DFT results

Calculations on La4Mg5Co2 (P2/m, No. 10) with r²SCAN yield a spectral extent of optical hyperbolicity of 0.00 eV and a mean imaginary dielectric constant ε₂ due to interband transitions at wavelengths of 800 to 2500 nm of 44.

Calculations on K3Y2BiO6 (C2/m, No. 12) with HSE06 yield a calculated Eg of 4.26 eV.

Calculations on the 2D heterostructure GaSe/SnS2 with r²SCAN+rVV10 yield an interlayer adhesion energy of 12.15 meV/Å², an interface spacing of 3.519 Å and an interface dipole energy of -0.04 eV.

With r²SCAN+rVV10 with HSE06 band edges, we obtain for a SrF2(110) [Fm-3m]/ScAlN2(010) [Pmc2_1] [wurtzite (10-10)] heterostructure a valence band discontinuity ΔEv (positive if higher in SrF2) of -4.44 eV and a conduction band discontinuity ΔEc (positive if higher in SrF2) of 0.43 eV.

Calculations on AuInS2 (P6_3/mmc, No. 194) with r²SCAN shifted to the HSE06 gap yield a long-wavelength index of refraction of 2.57, a high-frequency dielectric constant ε∞ of 6.59, a n at 589 nm of 2.76, a zero-frequency electronic birefringence Δn(0) of 0.336, a birefringence at 589 nm of 0.358 and a direct-transition absorption onset at α = 1 × 10⁴ cm⁻¹ of 2.74 eV.

With Stillinger-Weber (force field), we obtain for CdHgZn5Te7 (R3m, No. 160) a wavenumber of the lowest-lying optical phonon at the Brillouin zone centre (negative if imaginary) of 20.19 cm⁻¹.

Calculations on Zr6CoIn2 (P-62m) with r²SCAN yield a modulus of rigidity (G) of 51.5 GPa, a modulus of elasticity in tension of 133 GPa, a Poisson ratio of 0.29, a mass per unit volume of 7.15 g/cc, a hydrostatic bulk modulus of 105 GPa and an A^U of 0.02.

With r²SCAN+rVV10, we obtain for Ni3Te5 (P6_3/mmc, No. 194) a ΔHf of -0.23 eV per atom.

Calculations on BaSiO3 (C2/c, No. 15) with r²SCAN yield a ΔHf of -3.24 eV per atom. Measurements on BaSiO3 (P212121) find a formation enthalpy of -1628 kJ/mol, or -3.375 eV/atom (298 K, calorimetry).

Calculations on Y2Pt4PbGe (P-6m2, No. 187) (2:2 superlattice) with optB88-vdW yield a N(E) within ~0.4 eV of EF of 0.468 states/eV per atom.

Calculations on MnCo2 (P-3m1, No. 164) with r²SCAN yield a volume-normalised absorption cross-section of a small spherical particle in water over 400–700 nm of 16 μm²/μm³ and a volume-normalised absorption cross-section of a small spherical particle in water over 700–1350 nm of 5.3 μm²/μm³.

Calculations on CdI2-type MgI2 (P-3m1, No. 164) with r²SCAN+rVV10 and r²SCAN yield an electron Fröhlich parameter αe of 1.62, a polaron binding energy E_pol (electron) of 51 meV, an electron polaron effective mass of 0.69 m₀, a hole–LO-phonon Fröhlich coupling αh of 2.71 and a binding energy E_pol of a hole polaron of 86 meV.

With HSE06, we obtain for V3CuN (Pm-3m, No. 221) (with the lattice vectors of Co3CuN) a Poisson's ratio (Voigt–Reuss–Hill average) of 0.375, a polycrystalline P-wave velocity of 7.964 km/s, a polycrystalline transverse sound velocity of 3.559 km/s and a θD from elastic constants of 544.6 K.

Calculations on Hf2CoRhBi2 (Pm, No. 6) with r²SCAN yield an E_hull of 10 meV per atom, an atomisation energy per atom of 5.10 eV per atom, a mass per unit volume of 12.62 g/cc and a ΔHf (incl. SOC) of -0.472 eV per atom.

Calculations on Ce5Fe2B6 (R-3m, No. 166) with r²SCAN yield a cerium 5d density of states at the Fermi energy per eV per cerium atom of 0.34, a cerium 4f density of states at the Fermi energy per eV per cerium atom of 1.57, an iron 3d density of states at the Fermi energy per eV per iron atom of 0.70 and a boron 2p density of states at the Fermi energy per eV per boron atom of 0.073.

Calculations on chalcopyrite AgGaS2 (uniaxial strain ∥ [001]: -1.5%) with PBEsol yield a strain energy Es of 0.525 meV per atom and a σ (uniaxial, tension positive) of -0.525 GPa.